First-principles data

r2SCAN+rVV10 predicts that C36H20F8N4O8 (space group P-1, #2) has a calculated smallest direct band-gap energy Eg,dir of 2.38 eV.

r²SCAN predicts that Bi2CoTb6 (space group P-62m, #189) has an E_form of -0.55 eV/atom.

r²SCAN gives tungsten (space group Pm-3n, #223) (+1% uniaxial strain along [110]) an average volume per atom of 16.2 Å3/atom. When unstrained W (Pm-3n) is measured, the volume is 16.42 Å³/atom (diffraction).

r²SCAN gives Mg2O4Pb (space group Fd-3m, #227) a calculated energy band gap of 1.12 eV.

r²SCAN predicts that BRhSc (space group P2/m, #10) has a density ρ of 6.81 g/cm³, a formation energy with respect to competing phases of 89 meV per atom, a cohesive energy Ec of 6.07 eV/atom and a total density of states (TDOS) at EF of 0.29 per eV per atom.

r2SCAN+rVV10 predicts that I-42d CdSnP2(110) on I-42d CdSnAs2(110) (remark: not checked against measurements) has a ΔEv (CdSnP2 relative to CdSnAs2) of -0.29 eV and a ΔEc (CdSnP2 relative to CdSnAs2) of 0.54 eV.

HSE06 predicts that N2PtSr2 (space group I4/mmm, #139) has a calculated smallest direct band-gap energy Eg,dir of 1.41 eV.

r²SCAN predicts that As2LiNi2 (space group I4/mmm, #139) has an E_form of -0.42 eV/atom.

HSE06 predicts that Hg2MgPbTe4 (space group R3m, #160) has a calculated energy band gap of 0.83 eV.

r²SCAN predicts that CRhV2 (space group R3m, #160) has a R(450 nm) of 61 %, a R(550 nm) of 62 %, a R(633 nm) of 67 % and a R(650 nm) of 67 %.

r2SCAN with HSE06 band edges gives a Pb antisite on the Zr site in ordered PbZr0.75Ti0.25O3 (space group P1, #1) (site 1a at 0.64 0.69 0.88) a no-phonon line energy for electron trapping by the defect in charge state -1 of 2.11 eV, a relaxation energy for electron capture in charge state -1 of 1.03 eV, a mean phonon energy ħω for electron capture at q = -1 of 65 meV, a lower bound on the Huang–Rhys factor S for electron capture in charge state -1 of 15.9, a classical activation energy for non-radiative electron capture by a centre of charge -1 of 0.29 eV and a luminescence band maximum for radiative capture of an electron by the defect with charge -1 of 1.08 eV.

HSE06 predicts that hexalithium uranate (space group R-3m, #166) (+1% biaxial strain in the (0001) plane) (remark: doubtful) has a hole effective mass (harmonic mean over directions) of 2.531 m_e.

r²SCAN gives LaV2Fe9 (space group R-3m) a plasma frequency of 2.73 eV, an rms electron group velocity at EF of 2.25 ×10⁵ m/s, an interconnect figure of merit ρλ of 20.7 ×10⁻¹⁶ Ω m², a lowest plasma frequency ωp of 2.70 eV, a largest principal plasma frequency of 2.80 eV and a ρ × λ (best axis) of 18.8 ×10⁻¹⁶ Ω m².

r²SCAN predicts that aluminum occupying Ge or Si lattice sites at the interface of Si0.5Ge0.5 on (111)-oriented silicon (1.95×10¹⁴ per cm²) (remark: the alloy is an ordered stand-in) has an E_seg (from bulk Si) of -0.31 eV, an impurity segregation energy (interface minus bulk Si0.5Ge0.5) of 0.05 eV and a partitioning energy (bulk Si0.5Ge0.5 minus bulk Si) of -0.35 eV.

r2SCAN with hybrid band edges predicts that the amorphous Al0.9P0.1O1.6/GaN interface (remark: a learned potential made the glass) has a ΔEv (GaN relative to Al0.9P0.1O1.6) of 1.496 eV.

LDA predicts that MgGa2Se2STe (space group P1) has a hole effective mass (harmonic mean over directions) of 0.355 m_e and a ΔE_mix vs. P1 MgGa2Se3Te and P1 MgGa2S3Te of 3.970 meV per atom.